Formula  Space group  Case  Method  Remark  Result  measured
orthorhombic Ca4AgGa3  Pmm2, orthorhombic  -  r2SCAN meta-GGA  -  mean Bader basin volume (Ca) 16.2 Å³; mean Bader basin volume (Ag) 37.3 Å³; mean Bader basin volume (Ga) 36.0 Å³  -
NaNbS6  Cc  at 300 K  r2SCAN meta-GGA  -  lattice thermal conductivity within one 100 nm grain (a) 0.44 W/(m K); lattice thermal conductivity within one 100 nm grain (b) 0.45 W/(m K); lattice thermal conductivity within one 100 nm grain (c) 1.7 W/(m K)  -
tetragonal CsAgCl2  -  -  r2SCAN meta-GGA  -  formation energy -1.48 eV/atom  -
orthorhombic RbCaZrF7  Cmcm, orthorhombic  -  HSE06 hybrid DFT  -  calculated least direct gap 8.45 eV  -
FeOs2RuAl8  Pm  -  r2SCAN meta-GGA  -  density of states within about 0.4 eV of the Fermi level 0.284 states/eV per atom; spin polarisation near the Fermi level 15.86 %; largest spin moment on one atom 1.663 μB; energy of mixing from OsRuAl4 and FeOsAl4 in the Pmc21 structure -8.037 meV/atom  -
cubic YRhTe  F-43m, cubic  p-type carriers  HSE06 with spin–orbit coupling  -  Seebeck coefficient at 300 K (doping 1e+18 per cm³) 361 μV/K; Seebeck coefficient at 300 K (doping 1e+19 per cm³) 180 μV/K; Seebeck coefficient at 300 K (doping 1e+20 per cm³) 64 μV/K  -
monoclinic C14H2F10N2  P21/c, monoclinic  -  r2SCAN+rVV10  -  formation energy -0.59 eV/atom  -
orthorhombic Rb3ScAs2  Ibam, orthorhombic  -  r2SCAN+rVV10  -  electron effective mass 0.45 m_e  -
triclinic Sr3Ru8O16  P-1, triclinic  -  r2SCAN meta-GGA  -  shear modulus 45 GPa; Young's modulus 119 GPa  -
tetragonal Sr2AlO3F  P4/nmm, tetragonal  at 600 K  r2SCAN meta-GGA  -  lattice thermal conductivity 3.5 W/(m K); isotopically pure lattice thermal conductivity 3.5 W/(m K); lattice thermal conductivity in 100 nm grains 3.1 W/(m K); lattice thermal diffusivity 1.2 mm²/s; isochoric heat capacity 2.97 MJ/(m³ K); heat capacity weighted anharmonic linewidth percent of frequency 5.6  -
monoclinic Sr2RhIr  Cm, monoclinic  -  r2SCAN+rVV10  -  plasma frequency 3.09 eV; rms Fermi velocity 3.93 ×10⁵ m/s; resistivity times mean free path 21.8 ×10⁻¹⁶ Ω m²; lowest plasma frequency 1.23 eV; highest plasma frequency 3.86 eV; resistivity times mean free path along best axis 14.5 ×10⁻¹⁶ Ω m²  -
monoclinic LaRhZn  C2/m, monoclinic  -  r2SCAN meta-GGA  -  mean Bader charge (La) 1.35 e; mean Bader charge (Rh) -1.18 e; mean Bader charge (Zn) -0.17 e  -
rhombohedral Rb6Ti7Te14  R-3, rhombohedral  -  r2SCAN meta-GGA  the magnetic order is undecided  largest atomic moment 0.92 μB; magnetisation 0.08 T; size of the spin polarisation at Fermi level 100 %; lead of parallel spins over the best other order 0.0 meV per magnetic atom  -
orthorhombic BaBr2  -  -  r2SCAN+rVV10  -  electron mass (along c) 0.62 m_e; electron mass (along a) 0.65 m_e; electron mass (along b) 0.71 m_e  -
alpha-Ga4GeO8  C2/m, monoclinic  substitutional Mg on the Ga site (Mg_Ga), site 4i at 0.24 0 0.64, in the growth that favours it most  r2SCAN with HSE06 band edges  further charges may be stable  formation energy with Fermi level at valence band top (charge +1) 2.03 eV; formation energy with Fermi level at valence band top (charge 0) 1.70 eV; formation energy with Fermi level at valence band top (charge -1) 3.11 eV  -
trigonal Sc3Ni4Sn2  P-3m1, trigonal  -  r2SCAN meta-GGA  -  interband ε2 (3 eV) 15; interband ε2 (5 eV) 10  -
monoclinic Ba3RhCu  P21/m, monoclinic  -  r2SCAN meta-GGA  -  reflectance (450 nm) 47 %; reflectance (550 nm) 51 %; reflectance (633 nm) 48 %; reflectance (650 nm) 48 %  -
hexagonal Zr2PtAl3  P63/mmc, hexagonal  -  r2SCAN meta-GGA  -  sizes of spin moments (with spin-orbit coupling, Zr) 0.30 μB  -
tetragonal CaPdBi2 (001) surface  P4/nmm, tetragonal  -  r2SCAN meta-GGA  -  surface energy 0.53 J/m2  -
monoclinic CaVAs2O7  P21/c, monoclinic  -  r2SCAN+U  -  hole mass (along b) 7.3 m_e; hole mass (along a) 10 m_e  -
monoclinic YAgTeS  P21, monoclinic  -  r2SCAN+rVV10  -  mean Bader charge (Ag) 0.21 e; mean Bader charge (Y) 1.96 e; mean Bader charge (Te) -0.94 e; mean Bader charge (S) -1.23 e  -
orthorhombic CaLa2PdIn3Ge2  Amm2, orthorhombic  -  r2SCAN meta-GGA  -  volume 24.5 Å³/atom  -
orthorhombic Sr2Ag3In2  Cmcm, orthorhombic  -  r2SCAN meta-GGA  -  colour CIELAB (L*) 81; colour CIELAB (a*) -1; colour CIELAB (b*) 2; colour CIELAB (C*) 2  -
tetragonal CaPu2Te4  I-42d, tetragonal  -  r2SCAN+rVV10  -  formation energy -1.55 eV/atom  -
monoclinic V2CrPd8  C2/m, monoclinic  -  r2SCAN meta-GGA  -  field gradient Vzz (V) 1.05 ×10²¹ V/m²; field gradient's asymmetry (V) 0.41; quadrupole coupling size (V) 1.32 MHz; highest NQR line (V) 0.277 MHz; field gradient Vzz (Cr) 0.85 ×10²¹ V/m²; field gradient's asymmetry (Cr) 0.99  -
Ca2Pt4Zn3Al  P-4m2  -  r2SCAN meta-GGA  -  permittivity at 633 nm (ε1) -12; permittivity at 633 nm (ε2) 19  -
orthorhombic V2B3  Cmcm, orthorhombic  -  r2SCAN meta-GGA  -  lattice constant a 3.022 Å; lattice constant b 18.34 Å; lattice constant c 2.970 Å; density 5.421 g/cm³; mean distance to the nearest neighbour 1.938 Å; mean distance from V to its 7 nearest neighbours 2.257 Å  a = 3.06, b = 18.429, c = 2.984 Å (diffraction, on the paper's own axes)
Sc4Co2Ag  R-3m  -  r2SCAN meta-GGA  -  plasma frequency 3.00 eV; rms Fermi velocity 3.26 ×10⁵ m/s; resistivity times mean free path 18.8 ×10⁻¹⁶ Ω m²; lowest plasma frequency 2.79 eV; highest plasma frequency 3.11 eV; resistivity times mean free path along best axis 17.5 ×10⁻¹⁶ Ω m²  -
orthorhombic LiScAu (011) surface  Cmcm, orthorhombic  -  r2SCAN+rVV10  -  work function 3.32 eV  -
triclinic C9H14AgN3O5  P-1, triclinic  -  r2SCAN+rVV10  -  elastic constant (C24) -3.7 GPa; elastic constant (C25) -1.9 GPa; elastic constant (C26) 1.4 GPa; elastic constant (C34) 1.0 GPa; elastic constant (C35) -3.5 GPa; elastic constant (C36) 0.4 GPa  -
Ca3N2  C2/m  (100) surface, 4.9 Å film  HSE06 hybrid DFT  -  surface ionization energy 2.80 eV  -
spinel Mg2GeO4  -  -  DFT (PBEsol)  without LO-TO splitting  highest zone-center phonon 745 cm-1  highest zone-centre phonon 777 cm⁻¹ (powder, Raman)